First-principles data

titanium trisulfide in P2₁/m by DFT-HSE06 => theoretical smallest direct band-gap energy Eg,dir 1.10 eV; vs experiment: optical gap 1.0 eV (rounded literature value)
Cs₃GaWO₆ in Cmc2₁ by DFT-HSE06 => theoretical smallest direct band-gap energy Eg,dir 4.92 eV